Computed values

Ir8Mo [I4/mmm, no. 139] was studied in DFT-r2SCAN (remark: doubtful: it includes the strain energy of another functional's geometry), where its formation enthalpy equals -0.15 eV atom⁻¹.

As measured, FeGe (cubic B20, P213) has a saturation moment per atom of 0.5 μB. hexagonal iron germanide [P6/mmm, no. 191] was studied in optB86b-vdW, where its net magnetization equals 0.63 μB/atom.

Ag2CaAs2 [I4/mmm, no. 139] was studied in DFT-r2SCAN, where its ωp equals 3.82 eV, its rms Fermi velocity ⟨v_F²⟩^(1/2) equals 5.50 ×10⁵ m/s, its ρ0 × λ equals 19.8 ×10⁻¹⁶ Ω m², its smallest principal plasma frequency equals 3.48 eV, its largest principal value of ωp equals 4.42 eV and its resistivity scaling figure of merit ρλ for the best axis equals 14.4 ×10⁻¹⁶ Ω m².

Within DFT-HSE06, AlGa4N2As3 [R3m, no. 160] is found to have a calculated electronic band gap of 0.00 eV.

RhCr3N (110) [Pm-3m, no. 221] (outermost layer CrRhN, subsurface 2 Cr) was studied in DFT-r2SCAN, where its vacuum work function equals 4.28 eV.

VTiCrSe4 [Cm, no. 8] was studied in DFT-r2SCAN, where its ΔE_hull equals 26 meV atom⁻¹, its E_coh equals 4.36 eV atom⁻¹ and its crystal density equals 5.55 g cm⁻³.

C3H6S4 [P21/c, no. 14] was studied in DFT-HSE06, where its calculated electronic band gap equals 3.87 eV.

Within PET-OMat-S (machine-learned potential), CdSr3Sb2O9 [P-3m1, no. 164] is found to have a softest optical mode frequency at q = 0 (negative if unstable) of -161.5 cm-1.